| formula | symmetry | system | measured | theory | remark | result |
|---|---|---|---|---|---|---|
| C12H8AgN5S3 | C2 | - | - | rVV10 | doubtful: it relaxed to a cell whose proportions differ from the given one's by over 8% | density of states N(E) averaged over approximately EF ± 0.4 eV 0.084 states/eV per atom |
| cubic YRhPdIn | F4̄3m, #216 | neutral Pd-site vacancy, supercell of 32 atoms | - | HISS | - | density of states N(E) averaged over approximately EF ± 0.4 eV 0.477 states/eV per atom |
| tetragonal TiCuSb | I4/mmm, #139 | - | - | PBEsol | - | density of states N(E) averaged over approximately EF ± 0.4 eV 0.627 states/eV per atom |
| MoCuAl10 | P-1 | neutral Al vacancy (next to 9 Al and 3 Cu), 36-atom cell | - | vdW-DF2 | - | density of states N(E) averaged over approximately EF ± 0.4 eV 0.478 states/eV per atom |
| monoclinic Pd₇In₃ | C2/m, #12 | neutral Pd-site vacancy (site 1 of 4), supercell of 30 atoms | - | MS1 | - | density of states N(E) averaged over approximately EF ± 0.4 eV 0.373 states/eV per atom |
| cubic Mn | I4̄3m, #217 | - | ordered moment = 0.2 μB (for Mn) | PBEsol | doubtful | density of states N(E) averaged over approximately EF ± 0.4 eV 1.235 states/eV per atom; degree of spin polarisation around EF 2.89 %; largest atomic spin magnetic moment 2.491 Bohr magnetons |
| tetragonal CaCrCoC₂ | I4̄m2, #119 | parallel spin alignment | - | LDA | - | density of states N(E) averaged over approximately EF ± 0.4 eV 0.694 states/eV per atom |
| Ta2Ru5Co | P4/mmm | - | - | r2SCAN | - | density of states N(E) averaged over approximately EF ± 0.4 eV 1.069 states/eV per atom |
| ZrB12 | Fm-3m | +2% biaxial strain in the (001) plane | - | r2SCAN | - | density of states N(E) averaged over approximately EF ± 0.4 eV 0.099 states/eV per atom; E_strained − E_unstrained 10.11 meV/atom; ⟨σ∥⟩ (tension positive) 10.10 GPa |
| rhombohedral Pt₃B₂ | R3̄c, #167 | - | - | LDA | - | density of states N(E) averaged over approximately EF ± 0.4 eV 0.147 states/eV per atom |
| rhombohedral YNi₄GaAl₂ | R3̄m, #166 | neutral Al on the Y site, supercell of 32 atoms | - | HSE06 | doubtful: the average over energy may be far from the value at the Fermi level itself, and can even change the other way | density of states N(E) averaged over approximately EF ± 0.4 eV 0.357 states/eV per atom |
| Ca4Co3Ir3Pb2 | R-3m | +3% biaxial strain in the (0001) plane | - | LAK | - | density of states N(E) averaged over approximately EF ± 0.4 eV 0.626 states/eV per atom; degree of spin polarisation around EF -22.94 %; largest atomic spin magnetic moment 2.003 Bohr magnetons |
| rhombohedral Ni₄In₃Sn₃Sb₂ | R3m, #160 | - | - | HSE06 | - | density of states N(E) averaged over approximately EF ± 0.4 eV 0.302 states/eV per atom |
| tetragonal La₂Cu₃ZnAl₄ | P4̄m2, #115 | - | - | PBEsol | - | density of states N(E) averaged over approximately EF ± 0.4 eV 0.596 states/eV per atom |
| B5Al3PSb7 | Pmm2 | - | - | PBEsol | - | density of states N(E) averaged over approximately EF ± 0.4 eV 0.105 states/eV per atom |
| cubic Cr₄NiGaS₈ | F4̄3m, #216 | - | - | LDA | - | density of states N(E) averaged over approximately EF ± 0.4 eV 0.500 states/eV per atom; degree of spin polarisation around EF 56.25 %; largest atomic spin magnetic moment 2.761 Bohr magnetons |
| BaCoGa6 | P4/mmm | - | - | r²SCAN+rVV10 | - | density of states N(E) averaged over approximately EF ± 0.4 eV 0.487 states/eV per atom |
| cubic TiPdZn₂ | F4̄3m, #216 | - | - | HSE06 | - | density of states N(E) averaged over approximately EF ± 0.4 eV 0.382 states/eV per atom |
| tetragonal Ca₂La₄As₃N₂ | I4/mmm, #139 | - | - | HSE12 | - | density of states N(E) averaged over approximately EF ± 0.4 eV 0.183 states/eV per atom |
| orthorhombic Al₂TeSe | Ima2, #46 | - | - | vdW-DF-cx | - | density of states N(E) averaged over approximately EF ± 0.4 eV 0.084 states/eV per atom |
| rhombohedral Al₇P₂As₃Bi₂ | R3m, #160 | biaxial ε∥ = +1.6%, (0001) plane | - | PBEsol | - | density of states N(E) averaged over approximately EF ± 0.4 eV 0.082 states/eV per atom; E_strained − E_unstrained 4.890 meV/atom; ⟨σ∥⟩ (tension positive) 1.993 GPa |
| orthorhombic Zr₄VMo₅Ir₂ | Amm2, #38 | sheared by +3.6% between the [100] and [001] axes | - | MS1 | - | density of states N(E) averaged over approximately EF ± 0.4 eV 0.786 states/eV per atom |
| PtAu15 | P-6m2 | - | - | HSE06 | - | density of states N(E) averaged over approximately EF ± 0.4 eV 0.269 states/eV per atom |
| tetragonal FeIr₆Al | P4/mmm, #123 | parallel spin alignment | - | PBEsol | - | density of states N(E) averaged over approximately EF ± 0.4 eV 0.965 states/eV per atom; degree of spin polarisation around EF 15.05 %; largest atomic spin magnetic moment 2.298 Bohr magnetons |
| trigonal Pd₃Ni₃GeSi₂ | P31m, #157 | Ga replacing Si, 1 out of 6 | - | PBEsol | - | density of states N(E) averaged over approximately EF ± 0.4 eV 0.325 states/eV per atom |
| Ti₄GaC₃ MAX phase | - | - | - | vdW-DF-cx | - | density of states N(E) averaged over approximately EF ± 0.4 eV 0.264 states/eV per atom |
| 1T-ZrTe₂ | P3̄m1, #164 | Sn replacing Zr, 1 out of 9 | - | HSE12s | - | density of states N(E) averaged over approximately EF ± 0.4 eV 0.207 states/eV per atom |
| tetragonal Co₂PtNi₂Al₅ | P4mm, #99 | neutral Pt on the Al site (next to 5 Al, 4 Ni and 4 Pt), supercell of 40 atoms | - | LAK | - | density of states N(E) averaged over approximately EF ± 0.4 eV 0.457 states/eV per atom |
| tetragonal SrIrFeGe₂ | I4̄m2, #119 | - | - | r2SCAN | - | density of states N(E) averaged over approximately EF ± 0.4 eV 0.580 states/eV per atom; degree of spin polarisation around EF -15.84 %; highest zone-center phonon frequency of the computed cell 241.6 cm-1; largest atomic spin magnetic moment 2.780 Bohr magnetons |
| orthorhombic GeBi₃O₇ | C222₁, #20 | - | - | r2SCAN | doubtful: the average over energy may be far from the value at the Fermi level itself, and can even change the other way | density of states N(E) averaged over approximately EF ± 0.4 eV 0.273 states/eV per atom |
| tetragonal HgInGa₄Se₈ | P4̄2m, #111 | +1% biaxial strain in (001), no Poisson relaxation | - | OFR2 | - | density of states N(E) averaged over approximately EF ± 0.4 eV 0.268 states/eV per atom |
| rhombohedral Ti₃VCN₃ | R3m, #160 | - | - | HSE06 | - | density of states N(E) averaged over approximately EF ± 0.4 eV 0.321 states/eV per atom |